At the DFT (PBE) level, rock-salt NaBr in Fm-3m shows an αV/3 (300 K) of 44.32 ×10⁻⁶ K⁻¹, a Grüneisen coefficient at a temperature of 300 K of 1.760, a molar heat capacity at constant pressure and 300 K of 52.18 J/(mol K) and an entropy (298.15 K) of 89.04 J/(mol K). Experiment gives it a linear thermal expansion coefficient of 42 10⁻⁶/K (300 K), a Grüneisen parameter of 1.72, a heat capacity of 51.38 J/(mol K) (298 K) and a standard entropy of 86.8 J/(mol K) (298 K).
According to DFT (PBEsol), tetragonal Sr2CaNSb in P4/mmm, #123 has an αV/3 (300 K) of 13.16 ×10⁻⁶ K⁻¹, a Grüneisen coefficient at a temperature of 300 K of 1.400, a molar heat capacity at constant pressure and 300 K of 118.50 J/(mol K) and an entropy (298.15 K) of 182.15 J/(mol K).
According to DFT (PBEsol), tetragonal ordered Zr0.5Ti0.5N in P4/mmm, #123 has an αV/3 (300 K) of 6.843 ×10⁻⁶ K⁻¹, a Grüneisen coefficient at a temperature of 300 K of 1.873, a molar heat capacity at constant pressure and 300 K of 39.54 J/(mol K) and an entropy (298.15 K) of 35.62 J/(mol K).
At the PET-OMAD-S (machine-learned potential) level, cubic ordered BeSe0.75S0.25 in P-43m, #215 shows an αV/3 (300 K) of 6.804 ×10⁻⁶ K⁻¹, a Grüneisen coefficient at a temperature of 300 K of 0.817, a molar heat capacity at constant pressure and 300 K of 38.98 J/(mol K) and an entropy (298.15 K) of 40.52 J/(mol K).
According to DFT (PBE), zinc-blende ZnSe in F-43m has an αV/3 (300 K) of 8.620 ×10⁻⁶ K⁻¹, a Grüneisen coefficient at a temperature of 300 K of 0.882, a molar heat capacity at constant pressure and 300 K of 47.88 J/(mol K) and an entropy (298.15 K) of 74.40 J/(mol K). Experimentally, it has a linear thermal expansion coefficient of 7.8 10⁻⁶/K (sphalerite), a Grüneisen parameter of 0 (zincblende, low-temperature limit, from thermal expansion), a heat capacity of 49 J/(mol K) (polycrystal, CVD) and a standard entropy of 16.8 cal/(mol K) (298 K).
According to PET-OMAD-S (machine-learned potential), Mg2Pb in Fm-3m has an αV/3 (300 K) of 25.83 ×10⁻⁶ K⁻¹, a Grüneisen coefficient at a temperature of 300 K of 2.042, a molar heat capacity at constant pressure and 300 K of 74.85 J/(mol K) and an entropy (298.15 K) of 114.75 J/(mol K). Experiment gives it a linear thermal expansion coefficient of 21.5 10⁻⁶/K (298 K), a heat capacity of 72.43 J/(mol K) (300 K) and a standard entropy of 28.5 cal/(mol K) (298 K).
At the DFT-LDA level, cubic LiH in Fm-3m, #225 (at 10 GPa) shows an αV/3 (300 K) of 12.26 ×10⁻⁶ K⁻¹, a Grüneisen coefficient at a temperature of 300 K of 0.910, a molar heat capacity at constant pressure and 300 K of 22.04 J/(mol K) and an entropy (298.15 K) of 12.998 J/(mol K). As measured, LiH (Fm-3m) at ambient pressure has a linear thermal expansion coefficient of 42 10⁻⁶/K (298 K, X-ray lattice constant) and a heat capacity of 28.1 J/(mol K) (300 K). As measured, LiH (cubic, Fm-3m) at ambient pressure has a standard entropy of 20 J/(mol K).
At the DFT (PBEsol) level, tetragonal ordered CaTe0.5S0.5 in P4/mmm, #123 shows an αV/3 (300 K) of 21.13 ×10⁻⁶ K⁻¹, a Grüneisen coefficient at a temperature of 300 K of 2.084, a molar heat capacity at constant pressure and 300 K of 49.46 J/(mol K) and an entropy (298.15 K) of 73.86 J/(mol K).
At the PET-OMAD-S (machine-learned potential) level, Y4Bi3As in Pm-3m shows an αV/3 (300 K) of 12.93 ×10⁻⁶ K⁻¹, a Grüneisen coefficient at a temperature of 300 K of 1.741, a molar heat capacity at constant pressure and 300 K of 198.00 J/(mol K) and an entropy (298.15 K) of 342.24 J/(mol K).
According to DFT (PBEsol), CsCl-type YCu has an αV/3 (300 K) of 12.87 ×10⁻⁶ K⁻¹, a Grüneisen coefficient at a temperature of 300 K of 1.463, a molar heat capacity at constant pressure and 300 K of 50.34 J/(mol K) and an entropy (298.15 K) of 86.08 J/(mol K).
According to DFT (PBEsol), cubic Rb2Te has an αV/3 (300 K) of 27.83 ×10⁻⁶ K⁻¹, a Grüneisen coefficient at a temperature of 300 K of 1.303, a molar heat capacity at constant pressure and 300 K of 76.59 J/(mol K) and an entropy (298.15 K) of 166.77 J/(mol K).
At the PET-OMAD-S (machine-learned potential) level, tetragonal ordered Rb0.5K0.5H in P4/mmm, #123 (remark: doubtful) shows an αV/3 (300 K) of 49.83 ×10⁻⁶ K⁻¹, a Grüneisen coefficient at a temperature of 300 K of 1.566, a molar heat capacity at constant pressure and 300 K of 41.04 J/(mol K) and an entropy (298.15 K) of 59.42 J/(mol K).